DFT results

- Fe-Ni-Pd compound FeNiPd14 (Amm2): r2SCAN meta-GGA energy above hull 34 meV/atom, cohesive energy 4.20 eV/atom, states at Fermi level 0.97 per eV per atom, unenhanced Sommerfeld coefficient 36.6 mJ/(mol K²), density 11.37 g/cm³
- Ba2SnBr (barium tin bromide) (C2/m): r2SCAN+rVV10 energy above hull 70 meV/atom, cohesive energy 3.76 eV/atom, states at Fermi level 0.08 per eV per atom, unenhanced Sommerfeld coefficient 0.72 mJ/(mol K²), density 4.98 g/cm³, formation energy with spin-orbit coupling -1.411 eV/atom
- amorphous Ni65Zn35: r2SCAN meta-GGA (remark: a learned potential made the glass; some cells are partly ordered) vibrational entropy at 300 K 3.86 k_B per atom, zero-point energy 33.5 meV/atom
- Ca-Hf-Au compound CaHfAu2 (P4/mmm): r2SCAN meta-GGA energy above hull 89 meV/atom, cohesive energy 4.45 eV/atom, states at Fermi level 0.58 per eV per atom, unenhanced Sommerfeld coefficient 5.48 mJ/(mol K²), density 11.77 g/cm³, formation energy with spin-orbit coupling -0.661 eV/atom
- V-Co-Ir compound VCoIr (P63/mmc): r2SCAN meta-GGA energy above hull 47 meV/atom, cohesive energy 5.86 eV/atom, states at Fermi level 0.42 per eV per atom, unenhanced Sommerfeld coefficient 2.97 mJ/(mol K²), density 13.37 g/cm³, formation energy with spin-orbit coupling -0.361 eV/atom
- Ta3B2 (tantalum boride) (P4/mbm): DFT (PBEsol) lowest optical phonon at the zone centre (negative if imaginary) 144.9 cm⁻¹, mean linear thermal expansion coefficient at 300 K 4.889 10⁻⁶/K, mean Grüneisen parameter at 300 K 1.510, heat capacity at constant pressure at 300 K 101.60 J/(mol K), entropy at 298.15 K 109.90 J/(mol K)
- La-Cu-Zn-Al compound LaCuZn2Al (Imm2): r2SCAN meta-GGA energy above hull 41 meV/atom, cohesive energy 3.24 eV/atom, states at Fermi level 0.63 per eV per atom, unenhanced Sommerfeld coefficient 7.35 mJ/(mol K²), density 6.28 g/cm³
- Cr2VO5 (I41/amd): r2SCAN+U isochoric heat capacity (50 K) 12.8 J/(mol K), isochoric heat capacity (100 K) 48.0 J/(mol K), isochoric heat capacity (200 K) 109.6 J/(mol K), isochoric heat capacity (298 K) 144.0 J/(mol K), isochoric heat capacity (600 K) 181.6 J/(mol K), isochoric heat capacity (1000 K) 192.8 J/(mol K)
- Li-Hg-In compound Li2Hg2In (P4/mbm): r2SCAN meta-GGA energy above hull 9 meV/atom, cohesive energy 1.61 eV/atom, states at Fermi level 0.32 per eV per atom, unenhanced Sommerfeld coefficient 3.75 mJ/(mol K²), density 8.80 g/cm³, formation energy with spin-orbit coupling -0.350 eV/atom
- B20 CoSi (P213): r2SCAN+DMFT at 600 K with a fixed double counting, paramagnetic paramagnet's gap by DMFT 0.0 eV, mass enhancement by DMFT 1.28, electronic heat capacity coefficient γ by DMFT, per formula unit 0.9 mJ/(mol K²), largest instantaneous local moment along one axis by DMFT 1.28 μB, paramagnet's largest lasting local moment along one axis by DMFT 0.07 μB [experiment: Sommerfeld coefficient 1 mJ/(mol K²) (at a low temperature, from the heat capacity, on a single crystal)]
- Rh-Cu-Zn compound Rh2CuZn3 (P4/mmm): r2SCAN meta-GGA energy above hull 35 meV/atom, cohesive energy 3.56 eV/atom, states at Fermi level 0.26 per eV per atom, unenhanced Sommerfeld coefficient 3.66 mJ/(mol K²), density 9.88 g/cm³
- Li4RuH6 (lithium ruthenium hydride) (R-3c): r2SCAN meta-GGA vibrational entropy (50 K) 7 J/(mol K), vibrational entropy (100 K) 29 J/(mol K), vibrational entropy (200 K) 82 J/(mol K), vibrational entropy (298 K) 134 J/(mol K), vibrational entropy (600 K) 261 J/(mol K), vibrational entropy (1000 K) 377 J/(mol K)